According to r2SCAN+rVV10, Bi2Sb3P3 (P-1) has a volume of 28.3 Å³ per atom.

According to DFT-r2SCAN, Hf3Ag2In2 (C2/m) has a net magnetization of 0.00 μ_B/atom.

At the r2SCAN + SOC level, Nb2NiSe2S4 (C2/m) (remark: The undoped crystal's own electrons and holes change the coefficient by 10 μV/K or more up to 10²¹ per cm³ at 300 K, up to 10²¹ at 600 K and up to 10²¹ at 900 K, and the second set's often at heavier doping and lower temperature too. Those values, of which some even have their sign reversed, hang on the overlap, and on giving electrons and holes the same relaxation time. r2SCAN can close a real gap. HSE06 gives these bands no gap) shows an intrinsic carrier concentration ni at T = 300 K of 1.1e+21 cm⁻³, an intrinsic carrier concentration ni at T = 600 K of 1.1e+21 cm⁻³ and an intrinsic carrier concentration ni at T = 900 K of 1.1e+21 cm⁻³.

According to DFT-HSE06, InAl3Sb2P2 (P3m1) (uniaxial strain ∥ [1-100]: +0.5%) has a lowest q = 0 optical phonon frequency ν_opt (minus sign if imaginary) of 43.09 cm⁻¹.

According to DFT-r2SCAN, Sc5Cr2C7 (Cmmm) has a DOS at the Fermi level of 0.21 per eV per atom.

At the DFT-PBEsol level, Pt4S3O (I-42m) shows a volume of 16.7 Å³ per atom.

According to DFT-r2SCAN, NbMoSi4 (P2) has an elastic constant C46 of 1.0 GPa.

At the DFT-r2SCAN level, LaNiGaSi (Cmcm) shows a formation enthalpy of -0.76 eV atom⁻¹.

According to r2SCAN+rVV10, Tl2TeSe2 (C2/c) has an energy above the ground-state hull of 52 meV per atom, an E_coh of 2.77 eV atom⁻¹, a density of 7.71 g cm⁻³ and a ΔHf (incl. SOC) of -0.201 eV atom⁻¹.

According to DFT-r2SCAN, RbLa(SO4)2 (P2/c) has an energy above the ground-state hull of 19 meV per atom, an E_coh of 5.04 eV atom⁻¹ and a density of 3.61 g cm⁻³.

According to DFT-r2SCAN, CaMgRh (P-62m) has an unscreened Drude plasma frequency ħω_p of 3.16 eV, an unscreened plasma energy (minimum over polarisation directions) of 3.11 eV, an energy of the lowest-lying plasmon of 7.76 eV, a localized surface plasmon resonance quality factor −ε1/ε2 at 633 nm of 0.44, a solar absorptance of an opaque sample of 37 % and a light transmittance τv of a 10 nm layer of 30 %.

At the DFT-r2SCAN level, Nb3GeC2 (P63/mmc) shows an imaginary part of the interband dielectric function at 0.5 eV of 111, an imaginary part of the interband dielectric function at 0.75 eV of 79, an imaginary part of the interband dielectric function at 1 eV of 52, an imaginary part of the interband dielectric function at 1.25 eV of 30, an imaginary part of the interband dielectric function at 1.5 eV of 24 and an imaginary part of the interband dielectric function at 2 eV of 22.

According to DFT-r2SCAN, the (112) surface plane of CaCu2F8 (I422) (F-terminated, with 2 F beneath) has a surface relaxation Δz of the outer F atoms (relative to the slab center, outward positive) of -0.03 Å.

At the DFT-r2SCAN level, Sc2AgSi2 (P4/mbm) shows a lightness in the CIE L*a*b* color space of 75, a CIE 1976 a* coordinate of 0.00, a CIELAB b* of 1 and a CIE 1976 a,b chroma of 1.

According to DFT-r2SCAN, KMoO2(AsO4) (Pnma) has an electron DOS effective mass of 6.0 m0, an effective density of states for electrons at T = 300 K of 3.7e+20 cm⁻³, an energy separation between the two lowest conduction bands of 0.00 eV, a mh* of 5.2 m0, a mdh* of 7.4 m0 and an effective density of states in the valence band at 300 K of 5e+20 cm⁻³.

At the DFT-r2SCAN level, SrAgZn2Ge (Imm2) shows a distance between the nearest zinc and germanium atoms of 2.50 Å, a distance between the nearest silver and zinc atoms of 2.61 Å and a distance between the nearest strontium and germanium atoms of 3.35 Å.

At the DFT-r2SCAN level, dipotassium cyanamide (C2/m) (temperature: 300 K) shows a median group velocity vg of the heat carriers of 2.6 km/s.

At the DFT-PBE level, Eu3In2P4 (Pnnm) shows a lattice parameter a of 6.586 Å, a cell parameter along the b axis of 15.990 Å and a c of 4.307 Å. When it is measured, a = 6.699, b = 16.097, c = 4.271 Å (90 K, diffraction, on the paper's own axes).

At the DFT-HSE06 level, GeAsN3 (P21) shows a calculated Eg^dir of 4.11 eV.

At the DFT-r2SCAN level, La6As2P3Se (C2/m) shows a Drude plasma energy of 2.8 eV, an rms Fermi velocity of 0.64 ×10⁶ m/s, an Allen–Dynes logarithmically averaged phonon energy of 18 meV, a root-mean-square phonon energy ħω_2 weighted by electron–phonon coupling of 21 meV, a λ⟨ω²⟩ of 71 meV² and a phonon energy at which the cumulative electron-phonon coupling λ(ω) reaches half its total of 18 meV.

According to DFT-r2SCAN, SmPd2Si2 (I4/mmm) has a DOS at the Fermi level of 0.41 per eV per atom.

At the r2SCAN+rVV10 level, the (30-1) surface plane of CdZnTe2 (Cm) (terminated by ZnTe (out of CdZnTe2), with CdZnTe2 beneath, from the bulk band edges) shows a valence band maximum below the vacuum level of 5.45 eV.

According to r2SCAN+rVV10, Ba3SnBr2 (Immm) has an average Ba Bader charge of 1.30 e, an average Sn Bader charge of -2.10 e and an average Br Bader charge of -0.90 e.

At the r2SCAN+rVV10 with HSE06 band edges level, chalcopyrite silver indium ditelluride shows a p-type Fermi-level pinning energy relative to the valence band maximum of -0.11 eV and an n-type doping limit below the CBM of 0.20 eV.

According to DFT-r2SCAN, Mg2PtO4 (Imma) has an energy above the ground-state hull of 11 meV per atom, an E_coh of 4.92 eV atom⁻¹, a density of 6.60 g cm⁻³ and a ΔHf (incl. SOC) of -2.012 eV atom⁻¹.

At the DFT-r2SCAN level, Sr2MnGeO6 (Fm-3m) shows a net magnetization of 0.00 μ_B/atom.

According to DFT-r2SCAN, RbNdW2O8 (C2/c) has a me* at 17° from a of 3.0 m0, a me* (17° from c*) of 3.6 m0 and an electron mass parallel to the b-axis of 11 m0.

According to DFT-r2SCAN, CePa8 (I4/mmm) has a wavelength of the reflectance dip of 400 nm and a R at the reflectance dip of 63 %.

According to r2SCAN+U, BaSr4Fe5O15 (Cmmm) has an electric field gradient Vzz at Ba of -3.13 ×10²¹ V/m², an asymmetry parameter of the electric field gradient at Ba of 0.44, an absolute value of the nuclear quadrupole coupling constant of barium of 17.9 MHz and a position of the highest-frequency peak in the barium NQR spectrum of 9.23 MHz.

At the DFT-r2SCAN level, In4GaBi (Immm) shows an In 5s partial density of states at the Fermi level per eV per In atom of 0.14, an In 5p partial density of states at the Fermi level per eV per In atom of 0.27, a Ga 4s partial density of states at the Fermi level per eV per Ga atom of 0.077, a Ga 4p partial density of states at the Fermi level per eV per Ga atom of 0.29, a Bi 6s partial density of states at the Fermi level per eV per Bi atom of 0.048 and a Bi 6p partial density of states at the Fermi level per eV per Bi atom of 0.42.

At the DFT-r2SCAN level, Ca2FeIr4Ge3 (P-4m2) shows a bulk modulus B0 of 150 GPa.

According to r2SCAN+rVV10 shifted to the HSE06 gap, C26H18Cl2N2Pd (P-1) has a calculated optical absorption onset relative to Eg of 0.07 eV, a direct optical absorption onset E_onset at 10 μm⁻¹ of 2.87 eV, an absorption coefficient at 589 nm from direct transitions of 0.00 per μm and an ideal solar cell efficiency η (thickness L = 0.5 μm, direct absorption) of 10.8 %.